Computed values

Crystal & Space group & System & Functional & Remark & Result & experiment \\
\hline
Hf₄TiZn₅ (101) & P4/mmm & 9.5 Å film & PBEsol+DMFT & - & largest paramagnetic-state d-shell local moment at long times 0.689 Bohr magnetons; largest equal-time local magnetic moment of any d shell 1.843 Bohr magnetons; quasi-particle mass in units of the bare band mass 1.139 & - \\
LiInF₄ & Pbcn & - & r2SCAN & - & lattice thermal conductivity along the most conductive direction at room temperature (BTE, r2SCAN) 4.24 W/m·K & - \\
K₃SrF₅ & Cmcm & - & r2SCAN & - & formation energy per atom -3.29 eV atom⁻¹ & - \\
CaMgSn & P6̄2m & at 600 K & r2SCAN & - & intragrain lattice thermal conductivity along a for a grain size of 100 nm 1.2 W/m·K; κ_L along b in a single 100 nm grain 1.2 W/m·K; κ_L ∥ c (within one 100 nm grain) 1.4 W/m·K & - \\
Ga₃PAsSb & P3m1 & P3m1 order with 25% unlike pairs & PBEsol & - & formation energy per atom -0.22 eV atom⁻¹ & - \\
Al₄CO₄ (aluminium tetraoxycarbide) & Cmc2₁ & Al antisite on the C site & DD-RSH-CAM & further charges may be stable & (+3/+1) charge transition level above the VBM 3.14 eV; (+3/+1) charge transition level below the CBM 3.58 eV; (+1/-1) charge transition level above the VBM 4.16 eV; (+1/-1) charge transition level below the CBM 2.56 eV & - \\
Y3(BO3)S3 & P-1 & - & r2SCAN & - & one-dimensional rms displacement of Y atoms at 298 K 0.077 Å; one-dimensional rms displacement of B atoms at 298 K 0.078 Å; one-dimensional rms displacement of O atoms at 298 K 0.092 Å; one-dimensional rms displacement of S atoms at 298 K 0.080 Å & - \\
Al₄SeS₃Cl₄ & P3m1 & - & HSE06+D3 & - & calculated density 2.385 g/cc; mean distance to the closest neighbouring atom 2.161 Å; a-axis lattice constant 7.324 Å; lattice constant c 6.367 Å; mean separation ⟨d⟩ between sulfur and its 3 closest neighbors 2.304 Å; mean separation ⟨d⟩ between selenium and its 3 closest neighbors 2.416 Å & - \\
Rb₅Np₂Cl₁₂ & P1̄ & - & r²SCAN+U & - & Bader volume averaged over Rb sites 28.1 Å³; Bader volume averaged over Np sites 19.3 Å³; Bader volume averaged over Cl sites 32.2 Å³ & - \\
cubic perovskite RbZnF3 & Pm-3m & - & HSE06+BSE & - & binding energy E_b of the lowest-energy direct exciton 1.051 eV; refractive index at λ = 589 nm from the Bethe–Salpeter equation 1.595 & refractive index 1.508 (powder, at 589 nm, grain immersion) \\
Nb₃V₂Cr & Cmmm & - & r2SCAN & - & lowest optical-branch frequency at the BZ center (negative for an imaginary mode) 117.7 1/cm & - \\
CsCrPuO₆ & Imma & - & r²SCAN+U & - & calculated energy gap E_g in the insulating spin channel 1.86 eV & - \\